Calculated properties

| compound | space group | measured | method | energy of formation [eV per atom] |
|---|---|---|---|---|
| Zr6RuO | P-1 | - | DFT-r2SCAN | -0.89 |
| AuGe₂PdSr | I4̄m2, tetragonal | - | DFT-r2SCAN | -0.61 |
| In₄PdYb | Cmcm, orthorhombic | - | DFT-r2SCAN | -0.54 |
| CoPZr | Pnma, orthorhombic | - | r2SCAN+rVV10 | -1.17 |
| Ag₃Cu₂Zn₇ | P2/m, monoclinic | - | DFT-r2SCAN | 0.01 |
| Al₃BaPd₂ | P6/mmm, hexagonal | - | PET-OMAD-S (machine-learned potential) | -0.59 |
| monoclinic lutetium sesquioxide | - | Lu2O3 (Ia-3): formation enthalpy -1877 kJ/mol (powder, 298.15 K, assessed combustion calorimetry) | DFT-r2SCAN | -3.82 |
| AsP5 | Cm | - | rVV10 | 0.03 |